Computed values

Calculations on Sr2GeSe3 (C2/c) with r2SCAN+rVV10 yield an unsigned quadrupole coupling constant (QCC) of Ge of 47.6 MHz and a frequency of the uppermost Ge NQR line of 7.92 MHz. With DFT-r2SCAN, we obtain for Fe8C (I4/mmm) a maximum local magnetic moment of 3.02 Bohr magnetons, a saturation magnetic polarisation J_s of 2.34 T, a magnitude of the spin polarization at the Fermi level of 16 % and an energy of the lowest non-ferromagnetic order relative to the ferromagnetic state of 239 meV per magnetic atom. With DFT-HSE06, we obtain for rutile hafnium(IV) oxide (under an applied pressure of 2.5 GPa) a cell volume per atom of 12.4 A^3/atom. When HfO2 (P21/c) at ambient pressure is measured, the volume is 11.53 Å³/atom (diffraction). With DFT-r2SCAN, we obtain for CoRhCuGe (F-43m) a Ge 4s electron count per atom (filled states) of 1.4, an E_F-referenced center of mass of the occupied Ge 4s partial DOS of -10.13 eV, a Ge 4p electron count per atom (filled states) of 3.0 and an E_F-referenced center of mass of the occupied Ge 4p partial DOS of -4.80 eV. Calculations on PmBiO4 (C2/c) with DFT-r2SCAN yield a ⟨q_Bader⟩(Pm) of 2.27 e, a ⟨q_Bader⟩(Bi) of 2.56 e and a ⟨q_Bader⟩(O) of -1.21 e. With r2SCAN+D3(BJ), we obtain for Hf2PtS6 (P-3m1) (uniaxially strained by -2% along [11-20]) a minimum optical phonon frequency ω_min at the Γ point (imaginary modes negative) of 21.43 cm-1. With DFT-r2SCAN, we obtain for V2AsN (P63/mmc) an ε_2^inter(3 eV) of 14 and an ε_2^inter(5 eV) of 9.3. Calculations on VMnRuPt (Pmmm) with DFT-r2SCAN yield a net magnetic moment μ of 0.75 Bohr magnetons per atom. Calculations on a Be-on-B substitution in Ag3BO3 (silver(I) orthoborate) (R-3c) with r2SCAN with HSE06 band edges (remark: further charges may be stable) yield a number of unpaired electrons in the 0 charge state of 1 and a number of unpaired electrons in the -1 charge state of 0.00. Calculations on Hf3Co2Au (P4/mmm) with DFT-r2SCAN yield a plasma energy of 3.56 eV, a √⟨v_F²⟩ of 3.63 ×10⁵ m/s, a λ × ρ_0 of 15.5 ×10⁻¹⁶ Ω m², a ħω_p,min of 1.27 eV, a largest principal plasma frequency of 4.27 eV and a figure of merit ρλ along the optimal transport axis of 11.0 ×10⁻¹⁶ Ω m². With r2SCAN+rVV10, we obtain for K4Ru2OBr10 (I4/mmm) a NN Ru–O separation of 1.79 Å, a NN Ru–Br separation of 2.49 Å and a NN K–Br separation of 3.29 Å. Calculations on K3Na6As2P (Immm) (+1.5% biaxial strain parallel to (010)) with DFT-HSE06 yield a minimum optical phonon frequency ω_min at the Γ point (imaginary modes negative) of 42.74 cm-1. With AM05, we obtain for delafossite silver indium oxide a cell volume per atom of 14.7 A^3/atom. In experiments on it, the volume is 14.63 Å³/atom (diffraction). Calculations on CuSbS2 (copper antimony disulphide) (C2/c) with r2SCAN+rVV10 yield an electric field gradient V_zz at Sb of -23.3 ×10²¹ V/m², an asymmetry parameter η of the Sb EFG tensor of 0.14, an unsigned quadrupole coupling constant (QCC) of Sb of 306 MHz and a frequency of the uppermost Sb NQR line of 91.3 MHz. Calculations on Cu2CdSiS4(010)/Cu2MgSiS4(010) with r2SCAN+rVV10 with HSE06 band edges yield a valence band offset ΔE_v (positive if lower in Cu2MgSiS4) of 0.04 eV and a conduction band offset ΔE_c (positive if lower in Cu2MgSiS4) of -0.71 eV. With DFT-r2SCAN, we obtain for Ag8SiS6 (Pna21) a K/μ of 4.06, a longitudinal wave velocity of 3.32 km s⁻¹, a shear sound velocity of 1.43 km s⁻¹, a Debye velocity of 1.61 km s⁻¹, a characteristic Debye temperature Θ of 178 K and a minimum lattice thermal conductivity of 0.47 W/(m K). As measured, it has a mean speed of sound of 1.487 km/s (polycrystal, 300 K, ultrasonic speeds of sound) and a Debye temperature of 164 K (from the speeds of sound, on a polycrystal). Calculations on amorphous Zr70Si30 oxide with r2SCAN+rVV10 (remark: a learned potential made the glass) yield a high-frequency dielectric constant of 3.87 and a static dielectric constant of 15.8. Calculations on H at an interstitial site in ZrW2O8 (zirconium tungstate) (P213) (in the growth environment that most promotes this defect) with r2SCAN with HSE06 band edges yield a formation energy (E_F = E_g/2) of -0.10 eV. Calculations on Cr2CoNi (Pmmm) with DFT-r2SCAN yield a ⟨q_Bader⟩(Cr) of 0.56 e, a ⟨q_Bader⟩(Co) of -0.53 e and a ⟨q_Bader⟩(Ni) of -0.60 e. Calculations on NiSn (P63/mmc) (+1.5% uniaxial strain along [0001]) with OFR2 yield an average DOS within approximately ±0.2 eV of the Fermi level of 0.525 states/eV per atom, an avg. Fermi velocity v_F of 6.920 10⁵ m/s, an E_strained − E_unstrained of 1.397 meV/atom and a stress along the uniaxial loading direction (positive for tension) of 2.026 GPa. Calculations on SnGe7Pb4 (P3m1) with DFT-PBEsol (remark: doubtful) yield an average DOS within approximately ±0.4 eV of the Fermi level of 0.279 states/eV per atom. With SevenNet-0 (machine-learned potential), we obtain for Ti2IrAl3 (R-3m) a minimum optical phonon frequency ω_min at the Γ point (imaginary modes negative) of 62.71 cm-1. With r2SCAN+rVV10, we obtain for La10Ga5Br4 (I4/mcm) a free-carrier plasma energy without interband screening of 1.24 eV, a minimum Drude plasma frequency over polarization directions of 0.96 eV, an energy of the lowest plasmon mode of 11.03 eV, a solar absorptance of an opaque sample of 48 %, a VLT (10 nm film) of 27 % and a hyperbolic window width of 0.00 eV. Calculations on In4N3Sb (Pmm2) with mBEEF (remark: doubtful: it includes the strain energy of another functional's geometry) yield a ΔH_f of 0.17 eV per atom. Calculations on B2PAs (R3m) (+2.4% biaxial strain in the (10-10) plane) with GFN1-xTB (tight binding) yield an electron band mass of 0.43 m_e. Calculations on SnGeAs4Te8 (C2/m) with rev-vdW-DF2 (remark: doubtful: the gap is so narrow that the bands may be crossed or inverted) yield a computed band gap E_g of 0.08 eV. With BSE on r2SCAN, we obtain for LiPF6·3H2O (P63mc) a X-ray linear dichroism (XLD) at the oxygen K edge of 5.46 Mb and an E_CBM − E_peak for the first O K-edge XANES peak (BSE) of 3.6 eV. With DFT-r2SCAN, we obtain for Cs2RbLuH6 (Fm-3m) a cell volume per atom of 22.7 A^3/atom. With r2SCAN+rVV10, we obtain for LiSr2AgO4 (P4/mmm) (remark: doubtful) a direction-averaged hole mass m_h (harmonic mean) of 1.681 m_e. With DFT-r2SCAN, we obtain for La3YSn2 (Ibam) a ΔH_f of -0.73 eV per atom. With DFT-HSE06, we obtain for a F-on-Se substitution in Cu2HgGeSeS3 (Cm) a (+/0) charge transition level above the VBM of 0.94 eV and a (+/0) charge transition level below the CBM of 0.00 eV. With DFT-r2SCAN, we obtain for Pd5AuBi (P4/mmm) an ε_2^inter(3 eV) of 11 and an ε_2^inter(5 eV) of 5.0.